{"compound": "Ca3AgSi3", "space_group": "C2/m", "method": "r2SCAN", "energy above hull [meV/atom]": 0.0, "cohesive energy [eV/atom]": 3.85, "states at Fermi level [per eV per atom]": 0.21, "unenhanced Sommerfeld coefficient [mJ/(mol K²)]": 3.43, "density [g/cm³]": 3.28}
{"compound": "AuCoLa2", "space_group": "Amm2", "method": "r2SCAN", "energy above hull [meV/atom]": 151, "cohesive energy [eV/atom]": 4.34, "states at Fermi level [per eV per atom]": 0.63, "unenhanced Sommerfeld coefficient [mJ/(mol K²)]": 5.96, "density [g/cm³]": 8.89, "formation energy with spin-orbit coupling [eV/atom]": -0.348}
{"compound": "bulk Pd7Ga3", "method": "r2SCAN", "volume change on forming from the elements [%]": -9.57, "heat of formation [kJ/mol]": -580, "energy above competing phases [kJ/mol]": 1.4, "Young's modulus [GPa]": 148, "bulk modulus [GPa]": 166, "shear modulus [GPa]": 55}
{"compound": "RuTiSi", "space_group": "P-62m", "method": "r2SCAN", "energy above hull [meV/atom]": 37, "cohesive energy [eV/atom]": 6.10, "states at Fermi level [per eV per atom]": 0.56, "unenhanced Sommerfeld coefficient [mJ/(mol K²)]": 3.99, "density [g/cm³]": 6.91}
{"compound": "In2Au2Mg", "space_group": "Pmmn", "method": "r2SCAN", "energy above hull [meV/atom]": 19, "cohesive energy [eV/atom]": 3.08, "states at Fermi level [per eV per atom]": 0.27, "unenhanced Sommerfeld coefficient [mJ/(mol K²)]": 3.20, "density [g/cm³]": 10.14, "formation energy with spin-orbit coupling [eV/atom]": -0.425}
{"compound": "ordered Hg0.25Zn0.75Se", "space_group": "Pmn21", "method": "r2SCAN+rVV10", "vibrational entropy (50 K) [J/(mol K)]": 13.6, "vibrational entropy (100 K) [J/(mol K)]": 32.0, "vibrational entropy (200 K) [J/(mol K)]": 60.2, "vibrational entropy (298 K) [J/(mol K)]": 78.8, "vibrational entropy (600 K) [J/(mol K)]": 112.8, "vibrational entropy (1000 K) [J/(mol K)]": 138.0}
{"compound": "SnAlLa6", "space_group": "P4/mmm", "method": "r2SCAN", "energy above hull [meV/atom]": 19, "cohesive energy [eV/atom]": 4.19, "states at Fermi level [per eV per atom]": 1.22, "unenhanced Sommerfeld coefficient [mJ/(mol K²)]": 22.96, "density [g/cm³]": 6.41, "formation energy with spin-orbit coupling [eV/atom]": -0.388}
{"compound": "RuTiYO6", "space_group": "P2/c", "method": "a learned potential, harmonic, on a structure that the potential relaxed and DFT didn't", "ratio of the lowest phonon gap's upper edge to its lower (1 if there is no gap) by a learned potential": 1, "zero-point energy by a learned potential [meV per atom]": 70.6, "vibrational entropy at 298 K by a learned potential [J/(mol K)]": 161.1}
{"compound": "In3AgIr2Y3", "space_group": "P-62m", "method": "r2SCAN", "energy above hull [meV/atom]": 7, "cohesive energy [eV/atom]": 4.78, "states at Fermi level [per eV per atom]": 0.66, "unenhanced Sommerfeld coefficient [mJ/(mol K²)]": 14.04, "density [g/cm³]": 9.38, "formation energy with spin-orbit coupling [eV/atom]": -0.698}
{"compound": "Ti2BiS", "space_group": "R-3m", "method": "r2SCAN", "energy above hull [meV/atom]": 97, "cohesive energy [eV/atom]": 4.50, "states at Fermi level [per eV per atom]": 0.79, "unenhanced Sommerfeld coefficient [mJ/(mol K²)]": 7.40, "density [g/cm³]": 7.46, "formation energy with spin-orbit coupling [eV/atom]": -0.833}
{"compound": "GaZn4Ba5", "space_group": "P4/mmm", "method": "r2SCAN", "energy above hull [meV/atom]": 51, "cohesive energy [eV/atom]": 2.09, "states at Fermi level [per eV per atom]": 0.67, "unenhanced Sommerfeld coefficient [mJ/(mol K²)]": 15.9, "density [g/cm³]": 5.00}
{"compound": "Sc2Te3", "space_group": "R-3c", "method": "PET-OMAD-S (machine-learned potential)", "lowest optical phonon at the zone centre (negative if imaginary) [cm⁻¹]": 53.37, "mean linear thermal expansion coefficient at 300 K [10⁻⁶/K]": 11.65, "mean Grüneisen parameter at 300 K": 1.191, "heat capacity at constant pressure at 300 K [J/(mol K)]": 121.45, "entropy at 298.15 K [J/(mol K)]": 205.05}
{"compound": "Zn4Pd3Sc2", "space_group": "C2/m", "method": "r2SCAN", "energy above hull [meV/atom]": 30, "cohesive energy [eV/atom]": 3.53, "states at Fermi level [per eV per atom]": 0.29, "unenhanced Sommerfeld coefficient [mJ/(mol K²)]": 6.21, "density [g/cm³]": 7.96}
{"compound": "TaMn4PtC2", "space_group": "Immm", "method": "PBEsol+DMFT", "electronic heat capacity coefficient γ [mJ/(mol K²)]": 32.272}
{"compound": "Ca2RhPt3", "space_group": "R-3m", "method": "PBEsol+DMFT", "electronic heat capacity coefficient γ [mJ/(mol K²)]": 5.682}
{"compound": "MgSO4", "space_group": "Pmn21", "method": "r2SCAN", "lowest optical phonon at the zone centre (negative if imaginary) [cm⁻¹]": 170.6, "mean linear thermal expansion coefficient at 300 K [10⁻⁶/K]": 10.71, "mean Grüneisen parameter at 300 K": 1.114, "heat capacity at constant pressure at 300 K [J/(mol K)]": 95.88, "entropy at 298.15 K [J/(mol K)]": 86.64, "experiment": "MgSO4 (Cmcm): linear thermal expansion coefficient 12.5 10⁻⁶/K (300 K, neutron powder diffraction); MgSO4 (orthorhombic): standard entropy 91.6 J/(mol K) (298 K); MgSO4 (phase not stated): heat capacity 96.5 J/(mol K) (298 K)"}